DFT results

When rock-salt AgCl [Fm-3m] is calculated with r²SCAN, the volume is 21 Å³/atom. Experimentally, AgCl (Fm-3m) has a volume of 21.33 Å³/atom (diffraction). We ran r²SCAN + spin-orbit coupling on CB electrons in In1 Li1 S2 [Pna21] and found that its Seebeck coefficient at 300 K (doping 1e+18 per cm³) is -355 μV/K, its Seebeck coefficient at 300 K (doping 1e+19 per cm³) is -171 μV/K and its Seebeck coefficient at 300 K (doping 1e+20 per cm³) is -50 μV/K. When sigma-phase Nb2Al (300 K) is calculated with r²SCAN, the cubic forces at classical thermal displacements percent of harmonic is 12, the four phonon percent of heat carrying phonons scattering is 2 and the tunnelling percent of conductivity is 2. We ran r²SCAN+rVV10 on Hf1 S4 Zr1 [C2/m] and found that its rms displacement along one axis at 298 K (Hf) is 0.096 Å, its rms displacement along one axis at 298 K (Zr) is 0.103 Å and its rms displacement along one axis at 298 K (S) is 0.091 Å.